{"formula": "Al3AsSb2", "sg": "P3m1, #156", "case": "+1.5% strain applied along the [0001] axis", "xc": "DFT (PBEsol)", "orientationally averaged effective hole mass (harmonic average) [mₑ]": 0.174, "E_strained − E_unstrained [meV/atom]": 1.842, "axial stress under uniaxial loading (tensile positive) [GPa]": 1.485}
{"formula": "vaterite CaCO3 (Ama2 model)", "expt.": "CaCO3 (calcite, R-3c): static permittivity = 8 (300 K)", "xc": "DFT (r2SCAN)", "static dielectric constant ε_0": 7.8}
{"formula": "GaCu", "sg": "P3m1, #156", "xc": "DFT (LDA)", "cell volume per atom [Å^3/atom]": 13.4}
{"formula": "MoSi2-type AlAu2", "xc": "DFT (PBE)", "density of states N(E) averaged over approximately E_F ± 0.2 eV [states/eV per atom]": 0.236, "average v_F [10⁵ m/s]": 11.65}
{"formula": "CaC2-I", "sg": "I4/mmm, #139", "expt.": "CaC2 (P-1): volume = 16.32 Å³/atom (diffraction)", "xc": "RPBE", "cell volume per atom [Å^3/atom]": 16.9}
{"formula": "Sr(PF6)F", "sg": "P-1, #2", "xc": "hybrid DFT (HSE06)", "calculated lowest direct bandgap [eV]": 9.16}
{"formula": "BaRu2P2", "sg": "I4/mmm, #139", "xc": "DFT (PBE)", "cell volume per atom [Å^3/atom]": 20.1}
{"formula": "NaCdSb", "sg": "Pnma, #62", "xc": "DFT (r2SCAN)", "ρ [g/cm3]": 5.29, "cohesive energy [eV per atom]": 2.01}
{"formula": "Li6Zr2O7", "sg": "C2/c, #15", "xc": "DFT (r2SCAN)", "total magnetic moment per atom [μB per atom]": 0.00}
{"formula": "tetradymite (Bi2Te2S)", "expt.": "band gap = 0.22 eV (polycrystal, from the Seebeck coefficient against temperature)", "xc": "hybrid DFT (HSE06)", "calculated lowest direct bandgap [eV]": 0.84}
{"formula": "ZnTe", "case": "uniaxial ε_[111] = +3%, ε_⊥ = 0", "expt.": "unstrained ZnTe (F-43m): electron mass = 0.12 m_e (average weighted mass)", "xc": "DFT (PBEsol)", "conduction-band effective mass [mₑ]": 0.08}
{"formula": "CaNi2B2", "sg": "I4/mmm, #139", "xc": "DFT (r2SCAN)", "formation energy [eV per atom]": -0.29}
{"formula": "CsCl-type ScAg", "case": "+2% strain applied along the [001] axis", "expt.": "unstrained ScAg (Pm-3m): volume = 19.86 Å³/atom (diffraction)", "xc": "DFT (PBEsol)", "cell volume per atom [Å^3/atom]": 19.4}
{"formula": "Bi2Po2Te", "sg": "R-3m, #166", "xc": "rev-vdW-DF2", "exfoliation energy [meV/Å^2]": 22.5}
{"formula": "Sr2Ge2TeO9", "sg": "I222, #23", "xc": "DFT (r2SCAN)", "ρ [g/cm3]": 5.22, "E_compound − E_competing phases [meV/atom]": 94, "cohesive energy [eV per atom]": 4.87}
{"formula": "Ni5Al3Si7", "sg": "C2, #5", "xc": "DFT (r2SCAN)", "formation energy [eV per atom]": -0.49}
{"formula": "hcp Mg", "expt.": "highest zone-centre phonon = 7.23 THz (hcp, 290 K, Γ3+ mode, from force-constant fit to measured phonon data)", "xc": "PET-OMAD-S (machine-learned potential)", "remark": "without LO-TO splitting", "ω_max(Γ) [cm-1]": 251}
{"formula": "1T'-TaTe2", "sg": "C2/m", "expt.": "density = 9.4 g/cm³ (monoclinic, 298 K)", "xc": "DFT (PBE)", "ρ [g/cm3]": 8.63, "E_compound − E_competing phases [meV/atom]": -32, "cohesive energy [eV per atom]": 4.68, "electronic density of states at the Fermi level N(E_F) [per eV per atom]": 0.37}
{"formula": "SrCu5", "sg": "P6/mmm", "case": "(11-21) surface", "xc": "DFT (PBE)", "surface energy per unit area [J m-2]": 0.95}
{"formula": "Rb2HfO3", "sg": "C2/m, #12", "xc": "hybrid DFT (HSE06)", "calculated band gap [eV]": 5.06}
{"formula": "Al3PSb2", "sg": "I-4m2, #119", "case": "+2.25% shear deformation between [001] and [100]", "xc": "PET-MAD-S 1.6+D3(BJ) (machine-learned potential)", "average lattice thermal conductivity at room temperature [W/(m·K)]": 28.23, "lattice thermal conductivity perpendicular to the c axis at room temperature [W/(m·K)]": 31.31, "average lattice thermal conductivity of the isotopically pure crystal at room temperature [W/(m·K)]": 28.75}
{"formula": "BaTlGa", "sg": "P6_3mc, #186", "xc": "DFT (r2SCAN)", "ρ [g/cm3]": 7.33, "cohesive energy [eV per atom]": 2.79, "electronic density of states at the Fermi level N(E_F) [per eV per atom]": 0.083}
{"formula": "2H-MoSe2", "xc": "r2SCAN+rVV10", "cell volume per atom [Å^3/atom]": 20.6}
{"formula": "4H-Ag", "sg": "P63/mmc", "case": "-3% biaxial strain in the (0001) plane", "expt.": "unstrained Ag (P63/mmc): volume = 18.04 Å³/atom (diffraction)", "xc": "DFT (LDA)", "cell volume per atom [Å^3/atom]": 15.7}
{"formula": "Ta2WCN2", "sg": "P3m1, #156", "xc": "DFT (r2SCAN)", "lowest optical phonon frequency at Γ (imaginary shown as negative) [cm-1]": 128.6}
{"formula": "B2 NdCd", "xc": "DFT (r2SCAN)", "ρ [g/cm3]": 7.51, "E_compound − E_competing phases [meV/atom]": -36, "electronic density of states at the Fermi level N(E_F) [per eV per atom]": 0.94}
{"formula": "ZnAl3ZrN5", "sg": "R3m, #160", "xc": "r2SCAN+rVV10", "cell volume per atom [Å^3/atom]": 11.1}
{"formula": "damiaoite (PtIn2)", "xc": "DFT (PBEsol)", "single-crystal elastic constant C44 [GPa]": 32.83, "Poisson's ratio ν_H in the Hill approximation": 0.369, "isotropic aggregate V_P [km s⁻¹]": 3.699, "transverse wave speed c_T in a polycrystalline solid [km s⁻¹]": 1.686, "Debye temperature from elastic constants [K]": 203.2}
{"formula": "AlB2-type HfB2", "sg": "P6/mmm, #191", "case": "-0.8% strain applied along the [0001] axis", "xc": "PET-OMAD-S (machine-learned potential)", "E_strained − E_unstrained [meV/atom]": 0.647, "axial stress under uniaxial loading (tensile positive) [GPa]": -2.592}
{"formula": "LiScSe2", "sg": "P3m1, #156", "xc": "r2SCAN, of the electrons alone, at long wavelengths", "birefringence Δn": 0.485, "optical refractive index": 2.494}
{"formula": "TiNb2N3", "sg": "P-6m2", "xc": "DFT (PBEsol)", "lowest optical phonon frequency at Γ (imaginary shown as negative) [cm-1]": 166.5}
{"formula": "Mo2Re (1 0 0) surface", "sg": "Fmmm, #69", "case": "thickness t = 6.2 Å", "xc": "DFT (r2SCAN)", "density of states N(E) averaged over approximately E_F ± 0.2 eV [states/eV per atom]": 0.575}